Calculated properties

Compound & Symmetry & System & Functional & Electronic heat capacity coefficient γ [mJ/(mol K²)] & measured \\
\hline
VGeSb & No. 107 & - & PBEsol+DMFT & 6.135 & - \\
Ti5Co3 & P4/mmm & at 9 GPa & PBEsol+DMFT & 24.664 & - \\
V$_{3}$Se$_{2}$ & No. 139 & - & PBEsol+DMFT & 11.270 & - \\
Ti$_{2}$TaSi$_{6}$ & No. 21 & - & PBEsol+DMFT & 6.831 & - \\
MnP & No. 63 & - & PBEsol+DMFT & 4.626 & MnP (Pnma): Sommerfeld coefficient = 8.3 mJ/(mol K²) (roughly) \\
TaWMo2P4 & Fmm2 & - & PBEsol+DMFT & 7.328 & - \\
RuSn$_{2}$ & No. 140 & - & PBEsol+DMFT & 4.863 & - \\
CaMo2O5 & P21/m & +1.5% biaxial strain in the (100) plane & PBEsol+DMFT & 12.528 & - \\
RhB & No. 187 & - & PBEsol+DMFT & 2.012 & - \\
T′-La2CuO4 & I4/mmm & - & PBEsol+DMFT & 2.821 & - \\
LaCo2Ga2B & P4/mmm & - & PBEsol+DMFT & 31.896 & - \\
Sc$_{3}$Zr$_{2}$TiCo$_{6}$ & No. 65 & -1.2% biaxial strain in the (001) plane & PBEsol+DMFT & 48.54 & - \\